First-principles data

Q: What does DFT (r2SCAN) give for ZnSn2Se3 (space group Immm)?
A: The ρ is 6.088 g cm⁻³, the mean NN distance is 2.771 Å, the lattice parameter a is 4.011 Å, the cell parameter along the b axis is 5.940 Å, the c lattice constant is 12.36 Å and the mean bond length between the Zn site and its 6 nearest neighbours is 2.770 Å.

Task: estimate the hybrid DFT (HSE06) result for Hg substituting for In in Ag2BiInS4 (space group Pmn21) (1 in 4) (remark: doubtful: a hybrid seldom loses a moment, so this one has probably kept a false state from its start).
Answer: calculated max. energy gap near EF 1.855 eV, calculated occupied-unoccupied gap 0.000 eV, net spin magnetization integrated over the cell 0.000 μB and largest atomic spin magnetic moment 0.000 μB

Task: estimate the DFT (r2SCAN) result for Ti3Zn2O8(210) surface (space group P4_332) (O termination above Zn and TiO3).
Answer: Δz of surface O (positive away from the slab center) -0.05 Å

Q: What does DFT (r2SCAN) give for PtCuY2Ba2O8 (space group Pnma)?
A: The effective mass of holes in the b direction is 3.0 m_0.

Q: What does DFT (r2SCAN) give for Pt2CoSc8 (space group C2/m)?
A: The bulk elastic modulus is 82 GPa.

Q: What does r2SCAN with HSE06 band edges give for tellurium-site oxygen (OTe) in cubic RuTe2 (in the growth that favours it most) (remark: further charges may be stable)?
A: The formation energy (EF = Eg/2) is 2.50 eV.

Q: What does PET-MAD-S 1.6 (machine-learned potential) give for Ag2BeGeS4 (space group I-42m)?
A: The bulk elastic modulus is 66 GPa.

Q: What does r2SCAN+D4 give for rhombohedral As2Te3?
A: The barrier height for layer gliding is 2.09 meV/Å^2 and the barrier height for layer gliding (at the higher-barrier gap where there are two) is 2.09 meV/Å^2.

Q: What does r2SCAN with HSE06 band edges give for gallium-site magnesium (MgGa) in Ga4BaO7 (space group Pmn2_1) (site 4b at 0.25 0.19 0.48, in the growth that favours it most)?
A: The formation energy (EF = Eg/2) is 1.34 eV.

Q: What does DFT-PBEsol give for Nb2N (space group P42/mnm)?
A: The N(E) within ~0.2 eV of EF is 0.679 states/eV per atom, the direction-averaged Drude plasma frequency is 4.832 eV, the Drude plasma frequency for light polarized in the basal plane is 4.856 eV, the free-carrier plasma energy in the c direction is 4.784 eV, the (ρλ)_avg over directions is 9.077 10⁻¹⁶ Ω m² and the (ρλ)_ab is 9.274 10⁻¹⁶ Ω m².

Q: What does DFT (r2SCAN) give for AlSnFe (space group I4mm) (on the lattice of FeGaAl)?
A: The net magnetic moment μ is 0.33 μ_B/atom.

Q: What does hybrid DFT (HSE06) give for the zinc interstitial (Zn_i) in glassy SiO2 (mean over sites) (remark: this method failed its lab check; a learned potential made the glass; HSE06 spreads holes too much in silica)?
A: The trap level Et − Ev (2+/1+) is 2.86 eV, the trap depth Ec − Et (2+/1+) is 4.64 eV, the trap level Et − Ev (1+/0) is 3.41 eV and the trap depth Ec − Et (1+/0) is 4.08 eV.

Q: What does DFT (r2SCAN) give for Sc6SbSe4 (space group C2/m)?
A: The ρ is 4.79 g cm⁻³, the decomposition energy ΔEd (compound minus competing phases) is 111 meV per atom, the E_coh per atom is 4.82 eV/atom and the electronic density of states at the Fermi level N(EF) is 0.50 per eV per atom.

Task: estimate the DFT (r2SCAN) result for Ca4SbPO (space group I4mm).
Answer: NLO coefficient d_powder 2.23 pm/V, d_max for E(2ω) ∥ E(ω) 4.74 pm/V and Miller's rule coefficient Δ 0.010 pm/V

Task: estimate the r2SCAN with HSE06 band edges result for dihafnium silicide in contact with silicon(001), with Se segregated at the interface (remark: this method failed its lab check).
Answer: n-type Schottky barrier 0.33 eV and p-type Schottky barrier 0.79 eV

In the lab, unstrained C17H15NO4 (P1) shows a volume of 10.02 Å³/atom (293 K, diffraction).
Q: What does r2SCAN+D3(BJ) give for C17H15NO4 (space group P1) (-1% biaxial strain in the (001) plane)?
A: The average volume per atom is 9.2 Å3/atom.

Q: What does DFT (r2SCAN) give for WTi5 (space group Amm2)?
A: The ρ is 6.943 g cm⁻³, the mean NN distance is 2.760 Å, the lattice parameter a is 4.468 Å, the cell parameter along the b axis is 3.244 Å, the c lattice constant is 13.97 Å and the mean bond length between the W site and its 12 nearest neighbours is 2.873 Å.

Task: estimate the DFT (r2SCAN) result for PmCeLi2Se4 (space group P2/m) (remark: 4f levels left out).
Answer: energy above the ground-state hull 0.0 meV per atom, ρ 5.10 g cm⁻³ and net magnetic moment excluding Pm 4f moments 0.00 μB per formula unit

Task: estimate the hybrid DFT (HSE06) result for BaPdCm2O5 (space group P4/mbm).
Answer: calculated Eg^dir 3.78 eV and calculated Eg^SOC 3.41 eV

Q: What does DFT (r2SCAN) give for Sn2Cs2S3 (space group I2_13) (carriers: holes, per-atom: 0.1)?
A: The SC transition temperature (r2SCAN, hole-doped, 0.1 h⁺/atom) is 10.2 K, the r2SCAN-based critical temperature for superconductivity in anisotropic theory under p-type doping of 0.1 holes per atom is 10.7 K, the λ (r2SCAN, 0.1 holes/atom) is 1.59 and the r2SCAN logarithmically averaged phonon energy ħω_log at a doping of 0.1 holes per atom is 5.9 meV.

Task: estimate the HSE06, as a correction to r2SCAN result for ZrSi2O6(100) surface (space group C2/c) (against: InP).
Answer: surface ionisation energy calculated with HSE06 9.64 eV and E_vac − EC (HSE06) 2.85 eV

Q: What does rVV10 give for C14H12N2S4 (space group P-1) (at 2 GPa) (remark: doubtful)?
A: The average electron effective mass is 2.12 m_0.

Task: estimate the DFT (r2SCAN) result for Nb3La2Si4 (space group P2_1/c).
Answer: unscreened free-carrier plasma energy ħω_p 2.14 eV, smallest principal Drude plasma energy ħω_p 1.81 eV, first (lowest) plasmon energy 15.70 eV, solar absorptance of an opaque sample 47 %, T_vis of a 10 nm film 24 % and spectral extent of optical hyperbolicity 0.00 eV

Q: What does r2SCAN+rVV10 with HSE06 band edges give for SrMg2Bi2(0001) (P-3m1) on top of InGaAs2(100) (P-4m2) [zincblende (110)]?
A: The valence-band offset (SrMg2Bi2 minus InGaAs2) is 0.679 eV and the conduction-band offset (SrMg2Bi2 minus InGaAs2) is 0.684 eV.

Q: What does r2SCAN+SOC give for Pt3Ni4V (space group I4/mmm)?
A: The V orbital moment for magnetization along the a axis is -0.008 μB.

Task: estimate the r2SCAN+U result for NiAl2O4 (space group Imma).
Answer: rigidity modulus 119 GPa and tensile modulus 304 GPa

Task: estimate the DFT (r2SCAN) result for GaAlP2 (space group P-4m2) (remark: signs depend on the cell's orientation).
Answer: electronic part of the linear electro-optic coefficient r13 1.63 pm/V and electronic part of the linear electro-optic coefficient r51 1.63 pm/V

Task: estimate the HSE06+SOC result for the SiGe (Ge content 75%)/germanium heterojunction (substrate: Si0.625Ge0.375(110)).
Answer: conduction-band offset (Ge minus Si0.25Ge0.75) 0.023 eV, valence-band offset (Si0.25Ge0.75 minus Ge) -0.266 eV, calculated band gap Eg of Si0.25Ge0.75 0.736 eV and calculated band gap Eg of Ge 0.493 eV

Task: estimate the r2SCAN+U result for 12H-Ru2Mn2Ba6Na2O17.
Answer: spacing between the uppermost valence band and the next one of like spin 0.00 eV

Q: What does hybrid DFT (HSE06) give for Ga2Al2P3As (space group P3m1) (on the lattice of Ga2Al2P3Sb)?
A: The lowest optical-branch frequency at the BZ center (negative for an imaginary mode) is 61.65 cm-1.

Q: What does DFT (r2SCAN) give for α′-CaB2H8?
A: The hole effective mass mh* in the (001) plane is 1.8 m_0 and the effective mass of holes in the c direction is 2.5 m_0.

Q: What does DFT (r2SCAN) give for tetragonal perovskite HfSrO3?
A: The occupation n_5d per Hf atom is 1.8, the occupied Hf 5d band center relative to the valence band maximum is -2.72 eV, the occupation n_2p per O atom is 5.1 and the occupied O 2p band center relative to the valence band maximum is -1.66 eV.